DFT-LDA run on Y-Ir-In compound YIrIn (C2/m) finished: density of states within about 0.2 eV of the Fermi level = 0.508 states/eV per atom
r2SCAN meta-GGA run on SrNi2Ge2 (strontium nickel germanide) (I4/mmm) finished: colour CIELAB (L*) = 71, colour CIELAB (a*) = -4, colour CIELAB (b*) = -4, colour CIELAB (C*) = 5
r2SCAN+rVV10 with HSE06 band edges run on InGaO3(11-20) (P6_3/mmc) grown on ZnSe(110) (F-43m) finished: valence offset (film less substrate) = -2.09 eV, conduction offset (film less substrate) = -1.14 eV
r2SCAN meta-GGA run on Tl2PtBr5F (I4mm) finished: lowest optical phonon at the zone centre (negative if imaginary) = -29.89 cm⁻¹, mean electronic relative permittivity = 4.525, long-wavelength refractive index (mean over directions) = 2.127
r2SCAN meta-GGA run on SrGeSeO6 (P312) finished: rms displacement at 298 K (O, c) = 0.085 Å, rms displacement at 298 K (O, perpendicular to c) = 0.077 Å
LDA (VWN) run on Mo-Rh-Ga compound MoRh6Ga (P4/mmm) finished: density of states within about 0.2 eV of the Fermi level = 0.698 states/eV per atom
r2SCAN meta-GGA run on Co2FeAl (Fm-3m) finished: nearest neighbours (Co–Al) = 2.45 Å, nearest neighbours (Co–Fe) = 2.45 Å
r2SCAN meta-GGA run on LaPdPtAl2 (P4/nmm) finished: nearest neighbours (Pt–Al) = 2.49 Å, nearest neighbours (Pd–Al) = 2.52 Å, nearest neighbours (La–Pt) = 3.34 Å
r2SCAN meta-GGA run on Ca-Mg-Pd compound Ca3Mg2Pd4 (C2/m) finished: plasma frequency = 4.64 eV, rms Fermi velocity = 6.57 ×10⁵ m/s, resistivity times mean free path = 15.9 ×10⁻¹⁶ Ω m², lowest plasma frequency = 3.88 eV, highest plasma frequency = 4.99 eV, resistivity times mean free path along best axis = 13.4 ×10⁻¹⁶ Ω m²
r2SCAN meta-GGA run on As1 Ni2 Si1 (Pbca) finished: bulk modulus = 157 GPa
r2SCAN meta-GGA run on L12 YPd3 (Pm-3m) finished: resistivity at 300 K = 6.8 μΩ cm
r2SCAN+rVV10 run on HgZn2In2I6 (mercury zinc indium iodide) (P-1) finished: quadrupole coupling size (In) = 98.5 MHz, highest NQR line (In) = 15.7 MHz
r2SCAN+rVV10 run on LiIn2PaSe4 (P2/m) finished: energy above hull = 94 meV/atom, cohesive energy = 4.11 eV/atom, density = 6.09 g/cm³, formation energy with spin-orbit coupling = -1.040 eV/atom
r2SCAN+rVV10 with HSE06 band edges run on BeSiN2(010) (Pna2_1) grown on La2GeI2(0001) (R-3m) finished: valence offset (film less substrate) = -2.47 eV, conduction offset (film less substrate) = 3.39 eV
r2SCAN+U run on Y3CrO6 (R-3) finished: mean on site force constant (Y) = 262 N/m, mean on site force constant (Cr) = 323 N/m, mean on site force constant (O) = 180 N/m
r2SCAN meta-GGA run on Ac2MgTiO6 (actinium magnesium titanium oxide) (R-3) finished: volume = 12.7 Å³ per atom
r2SCAN meta-GGA run on NaHf3N4 (sodium hafnium nitride) (P6_3/mmc) finished: root-mean-square Fermi velocity = 5.95 10⁵ m/s, plasma frequency along a = 4.07 eV, plasma frequency along b = 4.07 eV, plasma frequency along c = 0.75 eV
r2SCAN+D3(BJ) run on Ga1 In2 S1 Te2 (P4mm), at 2 gigapascals finished: volume = 26.9 Å³ per atom
PBE0 run on MnP-type IrSi finished: lattice constant a = 5.567 Å, lattice constant b = 3.127 Å, lattice constant c = 6.373 Å [experiment: a = 5.558, b = 3.211, c = 6.273 Å (diffraction, on the paper's own axes)]
r2SCAN+U run on Sr2Cu(OH)6 (P21/c) finished: nearest neighbours (O–H) = 0.97 Å, nearest neighbours (Cu–O) = 1.96 Å, nearest neighbours (Sr–O) = 2.50 Å
r2SCAN meta-GGA run on YSc2ZrAs4 (yttrium scandium zirconium arsenide) (P2/m) finished: shear modulus = 65.2 GPa, Young's modulus = 160 GPa, Poisson ratio = 0.23, density = 5.54 g/cm³, hydrostatic bulk modulus = 96.9 GPa, universal anisotropy index = 0.49
r2SCAN+U run on Mn6(PO4)4·H2O (Cc) finished: gap slope with pressure = -4.6 meV/GPa, calculated gap slope with log volume = 0.48 eV, calculated least direct gap slope with log volume = 0.02 eV, log moment slope with log volume = 0.05, hydrostatic bulk modulus = 104 GPa
r2SCAN meta-GGA run on SrAg2Si2 (strontium silver silicide) (P4/nmm) finished: absorption of a small sphere in water (400 to 700 nm) = 30 μm²/μm³, absorption of a small sphere in water (700 to 1350 nm) = 5.2 μm²/μm³
HSE06 with r2SCAN's spin-orbit shift run on ZrSeS/MoTe2 vdW heterojunction finished: calculated lower sheet's gap = 1.37 eV, calculated upper sheet's gap = 1.38 eV
r2SCAN+rVV10 run on S2 Sb1 Se3 Sn6 (C2/m) finished: interband ε2 (0.5 eV) = 33, interband ε2 (0.75 eV) = 20, interband ε2 (1 eV) = 19, interband ε2 (1.25 eV) = 21, interband ε2 (1.5 eV) = 28, interband ε2 (2 eV) = 37
r2SCAN+rVV10 run on a-Sb0.08Se0.92 (remark: a learned potential made the glass; this method failed its lab check; its conductivities tend to be low) finished: Allen-Feldman thermal conductivity at 300 K = 0.130 W/(m K), thermal diffusivity at 300 K = 0.102 mm²/s
r2SCAN meta-GGA run on RbAcPtO3 (rubidium actinium platinum oxide) (C2/m) finished: electron mass (along b) = 0.14 m_e, electron mass (along a) = 2.6 m_e
r2SCAN meta-GGA run on Ca4N2S (Cmcm) finished: nearest neighbours (Ca–N) = 2.37 Å, nearest neighbours (Ca–S) = 2.73 Å
r2SCAN meta-GGA run on Pd3ThSe4 (palladium thorium selenide) (Pm-3n) finished: shear modulus = 21 GPa, Young's modulus = 59 GPa
r2SCAN + spin-orbit coupling run on CdAs2 (cadmium arsenide) (I4_122), electrons in the conduction band (remark: The undoped crystal's own electrons and holes change the coefficient by 10 μV/K or more up to 10¹⁸ per cm³ at 900 K, and the second set's often at heavier doping and lower temperature too. Those values hang on the gap, and on giving electrons and holes the same relaxation time. r2SCAN usually makes a gap too narrow. HSE06 gives these bands a gap of 0.93 eV) finished: Seebeck coefficient at 900 K (doping 1e+18 per cm³) = -337 μV/K, Seebeck coefficient at 900 K (doping 1e+19 per cm³) = -320 μV/K, Seebeck coefficient at 900 K (doping 1e+20 per cm³) = -150 μV/K
r2SCAN+D3(BJ)-ATM run on BaSr2Zn (C2/m) finished: density of states within about 0.4 eV of the Fermi level = 0.953 states/eV per atom
r2SCAN+U+rVV10 run on Ag6CuCl12 (silver copper chloride) (P-1) finished: magnetisation = 0.027 T